First-principles data

DFT (r2SCAN) gives Ga4PbBaO8 (Imm2) a mean electron mass of 1.86 electron masses. PET-OMat-S (machine-learned potential) predicts that BaAg2As2 (I4/mmm) has a volume of 24.1 Å³ per atom. In the lab, it shows a volume of 23.02 Å³/atom (295 K, diffraction). DFT (PBEsol) predicts that wurtzite gallium(III) nitride (P63mc) (at 8 GPa) has a lowest optical phonon at the zone centre (negative if imaginary) of 134.2 cm⁻¹, a mean lattice thermal conductivity at 300 K of 276.6 W/(m K), a lattice thermal conductivity across the c axis at 300 K of 279.7 W/(m K), a lattice thermal conductivity along the c axis at 300 K of 270.5 W/(m K) and a mean lattice thermal conductivity at 300 K with a single isotope of each element of 370.9 W/(m K). As measured, GaN (P63mc) has a thermal conductivity of 2 W/(cm K) (single crystal, 1e+18 carriers per cm³, in the basal plane, 298 K, n-type, laser flash). As measured, GaN (P63mc) at ambient pressure has a thermal conductivity of 2.3 W/(cm K) (bulk) and a thermal conductivity of 200 W/(m K) (along c). r²SCAN+SOC predicts that TiWIrCu (P4mm) has a volume of 14.5 Å³ per atom. DFT (PBE) gives a Σ5(310) Mo bicrystal with B and N at the boundary a boundary energy of -1.21 J/m², an embrittling potency of -0.048 eV per solute, a segregation energy of the least bound solute of -2.18 eV and a boundary expansion of 0.545 Å. DFT (r2SCAN) gives potassium ferrate(V) (P21/m) a density of 2.78 g/cm³ and a cohesive energy of 3.93 eV/atom. DFT (r2SCAN) predicts that TiCaN2 (Pmmn) has an energy of formation of -1.64 eV per atom. PBEsol+DMFT at 600 K predicts that CrKCl3 (P2/m) (double counting: following, kelvin: 600) has a magnetic ions' share of the states at the poorer edge of the gap by DMFT, taken as 0 if there is no gap or a wide band sets it of 71 % and a mean lasting moment of the Cr atoms by DMFT of 4.0 μB. DFT (r2SCAN) predicts that Sr2Rh5B4 (Fmmm) has a width of the hyperbolic range of photon energy of 0.00 eV, a chroma C* of 7, a lightness L* of 74, a redness a* of 3, a yellowness b* of 6 and a least plasma energy over polarisations of 3.07 eV. HSEsol gives a 2D slab of bismuth(III) telluride (two layers, parallel, Te over a deeper Te) a calculated smallest direct gap of 0.871 eV. hybrid DFT (HSE06) predicts that Sr2CaMgSi2 (Pccm) has a calculated band gap of 0.73 eV. PET-OMAD-S (machine-learned potential) gives AlBAs2 (P-4m2) a volume of 18.0 Å³ per atom. PET-OMat-S (machine-learned potential) predicts that Nb3Ta (P4/mmm) (remark: without LO-TO splitting) has a top optical phonon of 207 cm⁻¹. SevenNet-0 (machine-learned potential) gives D019 Ti3Sn (P63/mmc) a volume of 18.0 Å³ per atom. DFT (PBEsol) predicts that rhombohedral trinickel disulfide has an energy of formation of -0.47 eV per atom. When it is measured, the formation enthalpy is -202.92 kJ/mol (heazlewoodite, 298.15 K). DFT (r2SCAN) gives tetragonal PdO (P42/mmc) a lowest optical phonon at the zone centre (negative if imaginary) of 156.8 cm⁻¹.